r²SCAN gives In3Rh4Y2 (Cmce, No. 64) a maximum ρλ over the transport axes of 33.5 ×10⁻¹⁶ Ω m².
r2SCANh predicts that Cu18Ga8In9O36Sb (P-3m1, No. 164) has a magnetization M of 0.00 Bohr magnetons per atom.
r2SCAN+rVV10 with HSE06 band edges predicts that magnesium on the copper site in CuGeInSe4 (I-4, No. 82) (growth conditions giving the lowest defect formation energy) has a formation energy with the Fermi level at midgap of 0.70 eV.
r²SCAN predicts that F6LiNaPd (P42nm, No. 102) has a minimum palladium–fluorine bond distance d_min of 1.92 Å, a minimum lithium–fluorine bond distance d_min of 2.08 Å and a minimum sodium–fluorine bond distance d_min of 2.18 Å.
r2SCAN+U gives FO4PV (P-1, No. 2) a formation enthalpy of -2.58 eV per atom.
r2SCAN with HSE06 band edges predicts that iron on the barium site in tetragonal BaO3Ti (remark: By its imaginary polar vibration the perfect crystal would distort at 0 K, and these numbers are for the undistorted form) has an unpaired-electron count n_unp at a net charge of +2 of 4, an unpaired-electron count n_unp at a net charge of +1 of 3 and an unpaired-electron count n_unp at a net charge of 0 of 4.
r²SCAN gives PRhTa (Pnma, No. 62) a Fermi-level density of states of 0.56 per eV per atom.
r2SCAN+rVV10 predicts that NbH10C4OS2Cl3 (P1) has an energy above hull (E_hull) of 48 meV per atom, a cohesive energy E_c of 4.11 eV per atom and a density ρ of 2.05 g/cm³.
r²SCAN predicts that Hf4CN3 (R-3m) has a volume per atom of 11.8 Å^3/atom.
r²SCAN gives IrAuZn2 (P4/mmm) an interband ε_2 at 0.5 eV of 61, an interband ε_2 at 0.75 eV of 36, an interband ε_2 at 1 eV of 25, an interband ε_2 at 1.25 eV of 18, an interband ε_2 at 1.5 eV of 17 and an interband ε_2 at 2 eV of 18.
GGA-PBEsol gives AgCo6Ni (P4/mmm, No. 123) a volume per atom of 11.2 Å^3/atom.
r2SCAN+U predicts that Li6MnFe(CO3)2(PO4)2 (Pm) has a Mn 3d electron count per atom (filled states) of 5.2, a mean energy of the filled manganese 3d states measured from the valence band edge of -2.42 eV, a Fe 3d electron count per atom (filled states) of 6.2, a mean energy of the filled iron 3d states measured from the valence band edge of -3.11 eV, a C 2p electron count per atom (filled states) of 1.4 and a mean energy of the filled carbon 2p states measured from the valence band edge of -7.18 eV.
r²SCAN gives Hf2Hg2B3 (R-3m) a volume per atom of 14.1 Å^3/atom.
r2SCAN+rVV10 gives rhombohedral barium titanate (11-20) covered by copper gallium diselenide (101), lattice match 2 a W_sep of 0.715 J/m², a minimum atom–atom distance between film and substrate of 1.87 Å and an interface dipole of 0.968 eV.
r²SCAN predicts that BBiO3 (P2/c, No. 13) has a zz component of the Bi electric-field-gradient tensor in its principal axis system of 13.8 ×10²¹ V/m², an EFG asymmetry parameter η at the Bi site of 0.48, a magnitude of C_Q(Bi) of 141 MHz, a frequency of the uppermost Bi NQR line of 23.0 MHz, a zz component of the B electric-field-gradient tensor in its principal axis system of 3.09 ×10²¹ V/m² and an EFG asymmetry parameter η at the B site of 0.20.
r2SCAN+rVV10 predicts that defect chalcopyrite Al2Te4Zn has a bulk modulus of 37 GPa.
r²SCAN predicts that BiSe2V (C2, No. 5) has a zz component of the V electric-field-gradient tensor in its principal axis system of 3.18 ×10²¹ V/m², an EFG asymmetry parameter η at the V site of 0.69, a magnitude of C_Q(V) of 4.00 MHz and a frequency of the uppermost V NQR line of 0.814 MHz.
r²SCAN predicts that a MoO6Sb2(001) slab (P-1, No. 2) (outermost layer 4 O, subsurface 4 Sb) has a tensile surface stress τ averaged over in-plane directions of -0.2 N/m.
r2SCAN + spin-orbit coupling gives electrons in AlSiP (P3m1) an absolute Seebeck coefficient S(T = 900 K) at doping level N = 1e+18 cm⁻³ of -651 μV/K, an absolute Seebeck coefficient S(T = 900 K) at doping level N = 1e+19 cm⁻³ of -456 μV/K, an absolute Seebeck coefficient S(T = 900 K) at doping level N = 1e+20 cm⁻³ of -265 μV/K and an absolute Seebeck coefficient S(T = 900 K) at doping level N = 1e+21 cm⁻³ of -114 μV/K.
r²SCAN predicts that HfZrSi2O8 (I-4) (+2.4% biaxial strain in the (001) plane) has a unit cell dimension a of 4.843 Å, a c-axis lattice parameter of 10.28 Å, a density ρ of 6.253 g/cm³, an average nearest-neighbor distance of 1.752 Å, a shortest bond length from Zr to its first coordination sphere of 2.201 Å and a d_max from Zr to its first coordination shell of 2.251 Å.
r²SCAN predicts that a neutral vacancy on the bismuth sublattice in Bi2O6S (C2/c, No. 15) (under bismuth-rich conditions) has a formation energy before relaxation of 8.86 eV and a ΔM_net of 1 μB.
GGA-PBEsol predicts that CoMn4Ni4Pt (P4/m, No. 83) (+3% equibiaxial strain in (001)) (remark: not the ground state) has a density of states within about 0.2 eV of the Fermi energy of 1.009 states/eV per atom, a spin polarization near the Fermi level of 15.22 %, a largest atomic spin magnetic moment of 3.148 μB, a strain-induced change in total energy of 11.43 meV per atom and an average in-plane stress (tensile positive) of 4.591 GPa.
r²SCAN predicts that Ag2GeS2Se (Cmc21, No. 36) has a calculated band gap of the nonpolar reference structure of 0.48 eV.
r2SCAN+rVV10 gives titanium nitride (110) (rock salt type) with an aluminum(001) overlayer (remark: this method failed its lab check) a W_sep of 2.90 J/m², an adhesion work (no more than twice the surface energy of the metal) of 2.39 J/m² and a Young contact angle θ_Y of 0 deg.
r2SCAN+rVV10 gives Sn-119 Moessbauer spectrometry of Cl8CsFe2Sn (C2/m, No. 12) a Sn IS vs. CaSnO3 or SnO2 of 4.29 mm/s, a quadrupolar splitting for Sn of 0.54 mm/s, a zz component of the Sn electric-field-gradient tensor in its principal axis system of -6.15 ×10²¹ V/m² and an EFG asymmetry parameter η at the Sn site of 0.60.
r2SCAN+rVV10 predicts that P-6m2 NbN(10-10) on Pn-3m SiC2N4(100) has a minimum atom–atom distance between film and substrate of 1.76 Å and an interface dipole of -1.72 eV.
r2SCAN + spin-orbit coupling gives FeGa2MgRh4 (P4/mmm, No. 123) a μ₀M_spin of 0.48 T.
r2SCAN+U gives AlNaNpO5 (C2/c, No. 15) an average Na Bader charge of 0.90 e, an average Al Bader charge of 2.56 e, an average Np Bader charge of 2.91 e and an average O Bader charge of -1.28 e.
BEEF-vdW gives CuAu-ordered CuInS2 (P-4m2, No. 115) a bulk modulus of 60 GPa. In the lab, CuInS2 (I-42d) shows a bulk modulus of 75 GPa.
r²SCAN gives Ag3In9Sr (C2/m, No. 12) a maximum ρλ over the transport axes of 19.4 ×10⁻¹⁶ Ω m².
r²SCAN predicts that Ni6GaAl2 (P-3m1) has a zz component of the Ga electric-field-gradient tensor in its principal axis system of 0.10 ×10²¹ V/m², an EFG asymmetry parameter η at the Ga site of 0.00, a magnitude of C_Q(Ga) of 0.433 MHz, a frequency of the uppermost Ga NQR line of 0.216 MHz and a zz component of the Al electric-field-gradient tensor in its principal axis system of 0.04 ×10²¹ V/m².
GGA-PBEsol gives Ge6Mg4Rh7 (Im-3m, No. 229) a magnetization M of 0.00 Bohr magnetons per atom.